DFT results

formula, symmetry, system, functional, remark, result, experiment
ordered Ba0.5Ca0.5S, P4/mmm, -, PET-OMAD-S (machine-learned potential), -, arithmetic mean of the Voigt and Reuss shear moduli 30.14 GPa; E_Hill 75.52 GPa; max. Γ phonon freq. (computed cell) 247.5 1/cm; mixing energy relative to CaS and BaS in the Fm-3m structure 124.5 meV atom⁻¹; Hill-averaged Poisson ratio 0.253; longitudinal wave speed cL in a polycrystal 5.025 km/s, -
BN, F-43m, -, DFT-PBEsol, -, atomic volume 6 A^3/atom, volume 5.91 Å³/atom (diffraction)
MoRuSi, F-43m, -, DFT-PBEsol, -, ΔHf -0.2 eV per atom, -
Tl3InAs2, Ibam, -, r2SCAN+rVV10, -, atomic volume 29 A^3/atom, -
LiLa2AuO6, P21/c, -, DFT-r2SCAN, -, net magnetization 0.0 μB per atom, -
TiPt2Al3, Pn-3m, -, DFT-r2SCAN, -, net magnetization 0.3 μB per atom, -
MgAuSn, P63mc, -, DFT-r2SCAN, -, lowest Γ-point phonon frequency excluding acoustic modes (imaginary reported as negative) 40.74 1/cm, -
TaW, Pm-3m, -, DFT-PBEsol, -, ΔHf -0.1 eV per atom, -
HgZn2Se2Te, P3m1, -, DFT-PBE, -, atomic volume 28 A^3/atom, -
K2PdSb2, Cmcm, -, r2SCAN+rVV10, -, atomic volume 32 A^3/atom, -
Zr2CAs, P63/mmc, -, DFT-r2SCAN, -, r2SCAN plasma frequency 4.21 eV; r2SCAN resistivity of a square wire of width 8 nm at room temperature 41.6 uOhm cm; ρph(77 K) from Ziman's formula with r2SCAN 4.13 uOhm cm; phonon-limited (1/ρ)(dρ/dT) at room temperature from r2SCAN 0.41 % per K; r2SCAN Drude scattering time τ at room temperature 6.8 fs; ratio of the largest to the smallest principal resistivity calculated with r2SCAN 3.36, -
Ti3BPb, Pm-3m, -, DFT (LDA), -, density of states N(E) averaged over approximately EF ± 0.2 eV 0.734 states/eV per atom, -
NbV5Ge2C, Amm2, -, DFT-r2SCAN, -, calculated density 7.16 g/cm³; cohesion energy 5.44 eV per atom; density of states at the Fermi level 0.63 per eV per atom, -
Ag, Fm-3m, "(001) surface, 6.1 Å film", DFT (LDA), doubtful: it includes the strain energy of another functional's geometry, surface formation energy 1.3 J/m^2, Ag (Fm-3m): mean surface energy 1.14 J/m² (crystal-vapour)
Na3CoO4, P-1, -, DFT-r2SCAN, -, largest site-resolved magnetic moment 2.86 Bohr magnetons; saturation magnetization 0.00 T; energy of the lowest non-ferromagnetic order relative to the ferromagnetic state -41 meV per magnetic atom, -
CaF2-type CoSi2, -, 2 GPa, DFT-PBE, -, density of states N(E) averaged over approximately EF ± 0.2 eV 0.351 states/eV per atom; average electron speed at the Fermi level 7.283 10⁵ m/s, -
malayaite (CaSnSiO5), -, -, DFT-r2SCAN, -, calculated density 4.52 g/cm³; signed distance to the hull of all other phases (positive above) -3 meV atom⁻¹; cohesion energy 5.78 eV per atom, density 4.3 g/cm³ (malayaite)
Ti2Cd, I4/mmm, -, PET-OMat-S (machine-learned potential), -, atomic volume 18 A^3/atom, volume 18.36 Å³/atom (diffraction)
Li3LuI6, C2, substitutional Te on the I site (Te_I), r2SCAN+rVV10, -, emission linewidth at RT 0.51 eV; Huang-Rhys factor of the defect 40.0, -
Rb2MnBr5, P4/mmm, -, r2SCAN+U, -, calculated density 3.59 g/cm³; signed distance to the hull of all other phases (positive above) 35 meV atom⁻¹, -
Li2HfWO6, R3, -, "r2SCAN, for one domain at 0 K", -, magnitude of d33 along [001] 5.0 pC/N, -
TlHgBr3, P4/mmm, -, r2SCAN+rVV10, -, calculated density 7.02 g/cm³; signed distance to the hull of all other phases (positive above) 15 meV atom⁻¹; cohesion energy 2.22 eV per atom, -
ordered Al0.25Sc0.25In0.5N, R3m, -, vdW-DF-cx, -, ΔHf -0.9 eV per atom, -
Li2LaGe2, I4/mmm, -, DFT-r2SCAN, -, ΔHf -0.7 eV per atom, -
CdMn2O3, Imm2, -, r2SCAN+U, -, atomic volume 14 A^3/atom, -
NiBN, P-3m1, -, DFT-r2SCAN, -, calculated density 5.30 g/cm³; signed distance to the hull of all other phases (positive above) 194 meV atom⁻¹; cohesion energy 5.94 eV per atom; density of states at the Fermi level 0.35 per eV per atom, -
Fe2CoB, I-4, -, DFT-PBE, -, atomic volume 10 A^3/atom, -
spinel MgIn2O4, Fd-3m, -, DFT-r2SCAN, -, calculated density 5.90 g/cm³; signed distance to the hull of all other phases (positive above) 39 meV atom⁻¹; cohesion energy 4.69 eV per atom, -
HoBiCd2O6, R3, "gap: HSE06, wavelength: 589, thickness: 500", DFT-PBE, 4f levels left out, theoretical EP at the smallest direct gap 0.05 eV, -
AlBN2, R3m, under biaxial strain of +1.5% in the (0001) plane, MS2, -, direction-averaged hole mass mh (harmonic mean) 0.759 mₑ; energy relative to the unstrained structure 6.631 meV atom⁻¹; ⟨σ∥⟩ (tension positive) 8.785 GPa, -
Ta2O5, Cmmm, "(010) surface, 13.1 Å film", DFT-PBE, -, theoretical lowest direct band-gap energy E_dir 1.951 eV, "bulk Ta2O5 (Amm2): band gap 4.0 eV (powder, diffuse reflectance)"
Ti3Co5B2, P4/mbm, without spin polarization, DFT-r2SCAN, -, calculated density 7.18 g/cm³; cohesion energy 5.48 eV per atom; density of states at the Fermi level 0.45 per eV per atom, -